First-principles data

Crystal, Space group, Case, Functional, Remark, Result, experiment
IrB3S3, Cm, (010) surface, DFT (r2SCAN), -, E_surf 1.25 J/m², -
tetragonal AlSc₂N₃, "I4/mmm, #139", "+4.5% uniaxial deformation along [001], cell otherwise fixed", PET-OMAD-S (machine-learned potential), -, "energy difference ΔE with respect to the unstrained lattice 20.89 meV per atom; σ (uniaxial, tension positive) 13.17 GPa", -
gamma′-Co₃Ta, -, -, MACE-MPA-0 (machine-learned potential), -, cell volume per atom 12.2 A^3/atom, volume = 12.36 Å³/atom (diffraction)
tetragonal AlGa₃P₄, "I4̄2m, #121", at the lattice parameters of Ga₃AlAs₄, GLLB-SC, doubtful, CBM effective mass 0.13 m0, -
D022 TiAl3, I4/mmm, -1% uniaxial strain along [110], EAM (force field), doubtful: it relaxed to a cell whose proportions differ from the given one's by over 8%, "energy difference ΔE with respect to the unstrained lattice 0.819 meV per atom; σ (uniaxial, tension positive) -1.607 GPa", -
tetragonal WEu₂O₂N₂, "I4/mmm, #139", -, r2SCAN+rVV10, -, ρ 9.52 g/cm³; cohesive energy 6.18 eV atom⁻¹; electronic DOS g(E_F) 0.64 per eV per atom, -
InP (indium phosphide), -, -1% equibiaxial strain in (110), vdW-DF-cx, -, cell volume per atom 25.3 A^3/atom, unstrained InP (F-43m): volume = 25.03 Å³/atom (diffraction)
CsTl7(TeO3)4, Pc, -, r2SCAN+rVV10, -, heat of formation -1.10 eV atom⁻¹, -